Calculated properties

RbSnIO$_{6}$ (P6$_{3}$22), free holes by HSE06 + spin-orbit coupling (remark: The holes are so heavy that they may hop rather than move in bands, which the calculation assumes) -> Seebeck coefficient (1e+18 cm⁻³ doping, 300 K) 714 μV K⁻¹, Seebeck coefficient (1e+19 cm⁻³ doping, 300 K) 516 μV K⁻¹, Seebeck coefficient (1e+20 cm⁻³ doping, 300 K) 320 μV K⁻¹, Seebeck coefficient (1e+21 cm⁻³ doping, 300 K) 137 μV K⁻¹
Y3Sc2S7 (Cm) by r²SCAN -> volume per atom 21.3 A^3/atom
La$_{5}$GaTe$_{8}$ (I$\bar{4}$) by r²SCAN -> r2SCAN gap without SOC 1.18 eV
AgTe$_{2}$O$_{6}$ (P$\bar{3}$1m) by r²SCAN -> (ρλ)_max (worst transport axis) 210 ×10⁻¹⁶ Ω m²
YRhBi$_{2}$ (P4/nmm) by r2SCAN+SOC -> DOS within ~0.2 eV of E$_{F}$ 0.691 states/eV per atom
Mn2Sc2SiF6 (Fd-3m) by r2SCAN+U -> rigidity modulus 28 GPa, modulus of elasticity 76 GPa
Ba$_{2}$AgIn$_{3}$Ge$_{4}$ (P$\bar{4}$m2) by r²SCAN -> imaginary part of the dielectric constant due to interband transitions at 3 eV 16, imaginary part of the dielectric constant due to interband transitions at 5 eV 6.1
InGa3SbAs3 (Amm2), at 0.5 GPa by r²SCAN -> computed E$_{g}$^dir 0.336 eV
ordered Sr$_{0.25}$Ca$_{0.75}$Lu$_{2}$O$_{4}$ (Pmc2$_{1}$) by r²SCAN -> volume per atom 13.3 A^3/atom
Ti6GaSn2 (P-62m) by HSE06 -> computed electronic band gap 0.00 eV
KNaNdNbO$_{5}$ (P4/nmm), at a temperature of 300 K by r²SCAN -> 100 × F$_{cubic}$/F$_{harmonic}$ at classical thermal displacements 16, percent of heat-carrying phonon scattering due to four-phonon processes 13, tunnelling contribution as a percentage of thermal conductivity 13
BaYMg2Au4 (R-3m) by r²SCAN -> Ba 5d contribution to N(E$_{F}$) in states per eV per Ba atom 0.74, Y 4d contribution to N(E$_{F}$) in states per eV per Y atom 0.88, Au 5d contribution to N(E$_{F}$) in states per eV per Au atom 0.046
NbMnGa (Imma) by r²SCAN -> volume dependence of the magnetic moment, ∂ln m/∂ln V 1.12, bulk modulus −V(∂P/∂V) 142 GPa
Sr2NiZrO6 (Fm-3m) by r2SCAN+U shifted to the HSE06 gap -> direct-transition absorption coefficient α(589 nm) 0.00 per μm, ideal solar conversion efficiency of a 0.5 micron thick PV cell without phonon-assisted absorption 8.1 %
BaMnPtO$_{6}$ (P312), (11$\bar{2}$0) surface, film thickness 5.1 Å by r²SCAN -> surface EA 5.79 eV
SrZrN$_{2}$ (R$\bar{3}$m), (10$\bar{1}$1) surface, a half-occupied layer of Sr termination above N by r²SCAN -> vertical relaxation of surface strontium (negative towards the centre of the slab) 0.28 Å
SnTe (Pnma) by rVV10 -> lowest zone-centre optic mode frequency (negative when imaginary) 14.14 1/cm
K$_{3}$FeO$_{2}$ (P4$_{1}$2$_{1}$2) by r²SCAN -> main component V$_{zz}$ of the EFG tensor at Fe -13.8 ×10²¹ V/m², quadrupole asymmetry parameter for iron 0.07, main component V$_{zz}$ of the EFG tensor at O -0.71 ×10²¹ V/m², quadrupole asymmetry parameter for oxygen 0.88, O quadrupolar coupling constant C$_{Q}$ (absolute value) 0.437 MHz, position of the highest-frequency peak in the oxygen NQR spectrum 0.118 MHz
NaScTe$_{2}$ (P$\bar{3}$m1), (01$\bar{1}$2) surface by r2SCAN+rVV10 -> surface IP 4.64 eV
Rb$_{2}$CuAuO$_{4}$ (Amm2) by r²SCAN -> volume per atom 20.7 A^3/atom
BaAg2BiP (P4/nmm), (112) surface, ending in P over Ag by r2SCAN+rVV10 -> tensile surface stress τ averaged over in-plane directions 0.7 N/m
HfZrCoAs (P2$_{1}$/m) by r²SCAN -> elastic stiffness constant C$_{44}$ 108 GPa, elastic stiffness constant C$_{55}$ 78.6 GPa, elastic stiffness constant C$_{66}$ 103 GPa, elastic stiffness constant C$_{15}$ -15.5 GPa, elastic stiffness constant C$_{25}$ 3.1 GPa, elastic stiffness constant C$_{35}$ -15.1 GPa
C$_{20}$H$_{14}$N$_{2}$ (P$\bar{1}$) by r2SCAN+D3(BJ)-ATM -> computed electronic band gap 2.17 eV
Pt$_{3}$TeSe$_{3}$S$_{2}$ (Cm) by LAK (remark: doubtful: it includes the strain energy of another functional's geometry) -> formation energy -0.40 eV per atom
Y$_{3}$In$_{2}$Te$_{6}$ (C2/m) by r2SCAN+rVV10 -> computed electronic band gap 0.00 eV
scheelite SrWO$_{4}$ by r²SCAN -> rigidity modulus 35.5 GPa, modulus of elasticity 91.8 GPa, negative ratio of transverse to axial strain 0.29, mass density 6.33 g/cm³, bulk modulus −V(∂P/∂V) 72.9 GPa, A^U 0.45; vs lab value: density 6.35 g/cm³ (scheelite, calculated from X-ray cell), bulk modulus 63 GPa (scheelite, powder, ADXRD in diamond-anvil cell)
ordered Zr$_{0.5}$Ti$_{0.5}$V$_{2}$ (I$\bar{4}$m2) by r²SCAN -> volume dependence of the magnetic moment, ∂ln m/∂ln V 7.78, bulk modulus −V(∂P/∂V) 112 GPa
ordered Mg$_{0.5}$Zn$_{0.5}$O (P3m1) by r2SCAN+D3(BJ) (remark: doubtful: it includes the strain energy of another functional's geometry) -> formation energy -2.32 eV per atom
TaV2O6 (P1) by r2SCAN+U and HSE06 (remark: signs depend on the cell's orientation) -> piezoelectric modulus d$_{11}$ -9.9 pC/N, piezoelectric modulus d$_{12}$ 0.8 pC/N, piezoelectric modulus d$_{13}$ 1.9 pC/N, piezoelectric modulus d$_{14}$ -1.6 pC/N, piezoelectric modulus d$_{15}$ -0.9 pC/N, piezoelectric modulus d$_{16}$ -2.0 pC/N
YSc3O6 (Ia-3), (201) surface, ending in O (out of 4 O) over Sc, ScO, O, 3 O (out of 4 O) and Y2Sc2 by r²SCAN -> surface formation energy 1.87 J/m^2
ordered In$_{0.25}$Ga$_{0.75}$Se$_{0.75}$S$_{0.25}$ (Pm), freestanding sheet, 2-layer by HSE06+D3 -> cleavage energy E$_{cl}$ 0.20 J/m^2
Ca$_{2}$Pd$_{3}$Sn (R$\bar{3}$m), Sn-119 Mossbauer data by r²SCAN -> Sn isomer shift relative to CaSnO$_{3}$ or SnO$_{2}$ 1.53 mm/s, quadrupole splitting (QS) at the Sn site 0.17 mm/s, main component V$_{zz}$ of the EFG tensor at Sn -2.04 ×10²¹ V/m², quadrupole asymmetry parameter for tin 0.00